First-principles data

Formula & Symmetry & lab value & Functional & Result \\
\hline
TiMnRh4Zn2 & P4/mmm & - & r²SCAN & largest spin moment within a sphere 3.82 μB \\
CoFeGe2O6 & C2/c, #15 & - & r²SCAN+U & largest spin moment within a sphere 3.47 μB \\
HfMnPt2 & P4/mmm, #123 & - & r²SCAN & largest spin moment within a sphere 3.84 μB \\
CrO(SO4) & Pnma, #62 & - & r²SCAN+U & largest spin moment within a sphere 1.81 μB; best other order less best altermagnet -315 meV per magnetic atom \\
Hf2FeCu3Al2 & P3m1, #156 & - & r²SCAN & largest spin moment within a sphere 1.66 μB \\
HgTiI3 & P-6c2 & - & r²SCAN+U+rVV10 & largest spin moment within a sphere 0.92 μB; mean spin splitting in the top 1 eV of filled states 0.020 eV; mean spin splitting in the bottom 1 eV of empty states 0.014 eV; best other order less best altermagnet 0.0 meV per magnetic atom \\
MnV(PO4)2 & P1 & - & r²SCAN+U & largest spin moment within a sphere 4.33 μB \\
Mg8CoAg2 & Immm & - & r²SCAN & largest spin moment within a sphere 1.77 μB \\
MAX-phase V2GaN & - & - & r²SCAN & largest spin moment within a sphere 0.81 μB \\
α-Fe2O(PO4) & - & ordered moment 4.22 μB (for Fe, the larger of two iron sites, at 12.1 K) & r²SCAN+U & largest spin moment within a sphere 3.89 μB; mean spin splitting in the top 1 eV of filled states 0.005 eV; mean spin splitting in the bottom 1 eV of empty states 0.005 eV; best other order less best altermagnet 12 meV per magnetic atom \\
Cu2NiCr3Se8 & R-3m, #166 & - & r²SCAN & largest spin moment within a sphere 2.82 μB \\
EuHgSnS4 & Ama2, #40 & - & r²SCAN+rVV10 & largest spin moment within a sphere 6.81 μB; best other order less best altermagnet -0.4 meV per magnetic atom \\
Ir2MnGa & P4/mmm & - & r²SCAN & largest spin moment within a sphere 3.75 μB \\
NiAuSe2 & R-3m, #166 & - & r²SCAN & largest spin moment within a sphere 0.81 μB \\
Mn2IrGa & P4/mmm, #123 & - & r²SCAN & largest spin moment within a sphere 3.67 μB; best other order less best altermagnet -71 meV per magnetic atom \\
GaWMoO6 & Pc & - & r²SCAN+U & largest spin moment within a sphere 1.11 μB; mean spin splitting in the top 1 eV of filled states 0.034 eV; mean spin splitting in the bottom 1 eV of empty states 0.083 eV; best other order less best altermagnet 10 meV per magnetic atom \\